Calculated properties

Crystal & Space group & Case & observed & Functional & Remark & Result \\
\hline
Ti4Pt4Si3Ge & P-43m & - & - & DFT (PBEsol) & doubtful & one-third of the trace of the high-frequency dielectric tensor 18.25; zero-frequency electronic refractive index (directional average) 4.272 \\
ZrGeTe$_{3}$ & Pnma, #62 & - & - & r2SCAN+rVV10 & - & compression modulus 22 GPa \\
Ti$_{4}$O$_{3}$N & Pm$\bar{3}$m, #221 & - & - & r2SCAN meta-GGA & - & μ_0M_s 0.038 T; spin polarization P at the Fermi energy -1 % \\
bismuth tetrathiophosphate (BiPS$_{4}$) & Ibca, #73 & - & - & r2SCAN+rVV10 & - & NN P–S separation 2.04 Å; NN Bi–S separation 2.75 Å \\
Pt$_{9}$ZnSn$_{2}$ & P4/mmm, #123 & - & - & r2SCAN meta-GGA & - & unscreened plasma energy of the conduction electrons 2.81 eV; lowest unscreened intraband plasma energy over electric-field directions 2.05 eV; lowest plasmon energy 22.72 eV; solar absorptance at zero transmittance 39 %; VLT (10 nm film) 10 %; hyperbolic bandwidth 0.00 eV \\
scandium orthotantalate (ScTaO$_{4}$) & P2$_{1}$/c, #14 & holes in the valence band & - & HSE06 + SOC & - & thermopower at room temperature for a doping level of 1e+18 cm⁻³ 598 uV/K; thermopower at room temperature for a doping level of 1e+19 cm⁻³ 400 uV/K; thermopower at room temperature for a doping level of 1e+20 cm⁻³ 209 uV/K; thermopower at room temperature for a doping level of 1e+21 cm⁻³ 64 uV/K \\
BiAsO$_{3}$ & P2$_{1}$/c, #14 & - & - & r2SCAN+rVV10 & - & electron effective mass m$_{e}$* along the b direction 0.49 m_0; electron mass in a direction 17° away from the perpendicular to the b–c plane 0.58 m_0; electron mass 17° off the c-axis 0.94 m_0 \\
1T-chromium ditelluride & P$\bar{3}$m1, #164 & - & saturation moment per atom = 0.5667 μB & LAK & in its own antiferromagnetic order & total magnetic moment per atom 0.0 Bohr magnetons per atom \\
PbCdSn2Se4 & C2/m & - & - & PET-OMat-S (machine-learned potential) & - & lowest zone-centre optic mode frequency (negative when imaginary) 25.31 cm^-1 \\
amorphous Si91B9 oxynitride with 71% N & - & - & - & r2SCAN+rVV10 & a learned potential made the glass & phonon heat capacity C$_{v}$(500 K) in the harmonic approximation 0.977 J/g·K; phonon heat capacity C$_{v}$(600 K) in the harmonic approximation 1.05 J/g·K \\
cubic BAs & F-43m & +1.6% uniaxial strain along [110] & unstrained BAs (F-43m): smallest direct gap = 4.12 eV (298 K, ellipsometry) & DD-RSH-CAM & - & calculated minimum direct energy gap 3.922 eV \\
Tl2(OH)Cl & P21/m & - & - & r2SCAN+rVV10 & - & electron effective mass m$_{e}$* along the b direction 0.24 m_0; effective mass of electrons in the [10$\bar{1}$] direction 0.39 m_0; electron effective mass at 16° from [101] 0.54 m_0 \\
MnPd6Cu2 & C2/m & - & - & r2SCAN meta-GGA & - & Fermi-level density of states 0.61 per eV per atom \\
PdPt$_{3}$Sb$_{8}$ & R$\bar{3}$, #148 & - & - & r2SCAN meta-GGA & - & stiffness coefficient c$_{11}$ 187 GPa; stiffness coefficient c$_{12}$ 64.9 GPa; stiffness coefficient c$_{13}$ 80.7 GPa; stiffness coefficient c$_{33}$ 174 GPa; stiffness coefficient c$_{44}$ 72.2 GPa; stiffness coefficient c$_{14}$ 17.3 GPa \\
Ra$_{4}$LaMn$_{3}$O$_{12}$ & R$\bar{3}$m, #166 & - & - & HSE06 hybrid DFT & - & max abs(m) in Mn atomic spheres 2.55 μ_B; max abs(m) in O atomic spheres 0.14 μ_B \\
La$_{2}$MnAl$_{3}$ & P6$_{3}$/mmc, #194 & - & - & r2SCAN meta-GGA & - & NN Mn–Al separation 2.81 Å; smallest lanthanum–lanthanum separation d$_{min}$ 3.25 Å \\